DFT results

| Crystal | Space group | experimental value | Theory | Remark | Heat of formation [eV atom⁻¹] |
|---|---|---|---|---|---|
| Fe2Pd6V | C2/m | - | DFT (r2SCAN) | - | -0.19 |
| CuNiZn4 | C2/m | - | DFT (r2SCAN) | - | -0.13 |
| FeB-type YPt | Pnma | formation enthalpy -208 kJ/mol, or -1.078 eV/atom (powder, direct synthesis calorimetry at 1473 K) | r2SCAN+rVV10, corrected for spin-orbit coupling | - | -1.29 |
| La8PtCu2 | C2/m | - | DFT (r2SCAN) | - | -0.28 |
| Cu2ScSe2Te2Y | R3m | - | hybrid DFT (HSE06) | - | -1.24 |
| Mo3OsReTa3 | Ia-3 | - | DFT (r2SCAN) | - | -0.23 |
| Cs2F5KOSn | I4mm | - | DFT-PBEsol | - | -2.57 |
| Ag7Sn | Fm-3m | - | r2SCAN+rVV10 | - | 0.00 |
| BaLa2Ga2As4 | P21/c | - | DFT (r2SCAN) | - | -1.22 |
| HfPt7 | I4/mmm | - | LAK | doubtful: it includes the strain energy of another functional's geometry | -0.58 |
| Cu4ScVZn2 | P4/mmm | - | DFT (r2SCAN) | - | -0.13 |
| CaLi2O4Ti | Pnma | - | DFT (r2SCAN) | - | -2.93 |
| AuNiSr3 | C2/m | - | DFT (r2SCAN) | - | -0.31 |
| low-temperature covellite (CuS) | - | CuS (covellite, P63/mmc): formation enthalpy -53.1 kJ/mol (298.15 K) | DFT (r2SCAN) | - | -0.28 |
| BCCeCsN4 | P-1 | - | DFT (r2SCAN) | - | -0.90 |
| AuCaIn4 | Pmma | - | DFT (r2SCAN) | - | -0.36 |